SevenNet-l3i5 (machine-learned potential) run on gallium selenide (Fm-3m) finished: cell volume per atom = 21.4 Å³/atom [measured: GaSe (P63/mmc): volume = 24.13 Å³/atom (diffraction)]
r2SCAN+rVV10 run on Cs6PoCl4 (Cmcm) finished: V_zz at the Po nucleus = -21.4 ×10²¹ V/m², (V_xx − V_yy)/V_zz at the Po site = 0.10
r2SCAN with HSE06's shift run on a-La23.1Al8.1Hf7.3O61.5 (remark: a learned potential made the glass) finished: computed optical band gap (Tauc) = 5.440 eV, RI at 633 nm = 2.001
hybrid DFT (HSE06) run on InAl3B4As8 (Cm), neutral As-on-B antisite (site 2 of 4), 48-atom cell finished: density of electronic states g(E) within roughly 0.4 eV on either side of the Fermi level = 0.056 states/eV per atom
DFT (r2SCAN) run on AlGa3As3P (R3m) finished: lowest q = 0 optical phonon frequency ν_opt (minus sign if imaginary) = 56.39 1/cm, mean κ_lat (T = 300 K) = 33.14 W/m·K, phonon thermal conductivity κ_ph in the plane normal to c at room temperature = 37.97 W/m·K, average κ_L at room temperature (isotopically pure) = 33.87 W/m·K
DFT (r2SCAN) run on SnPt6Ba2Si (C2/m) finished: number of electrons in occupied 5p states per Ba atom = 6.0, occupied Ba 5p band center relative to the Fermi level = -13.32 eV, number of electrons in occupied 5d states per Pt atom = 9.2, occupied Pt 5d band center relative to the Fermi level = -3.12 eV, number of electrons in occupied 5s states per Sn atom = 1.4, occupied Sn 5s band center relative to the Fermi level = -8.31 eV
DFT (PBEsol) run on ZnAlCu2Mg8 (P422), +1% uniaxial strain along [001], other dimensions held (remark: without LO-TO splitting) finished: top zone-centre optical mode = 299 1/cm
r2SCAN with HSE06 band edges run on magnesium germanium nitride (I-42d), Ge-on-Mg antisite defect (GeMg) finished: no. of unpaired e⁻ (charge +2) = 0.00, no. of unpaired e⁻ (charge +1) = 1, no. of unpaired e⁻ (charge 0) = 0.00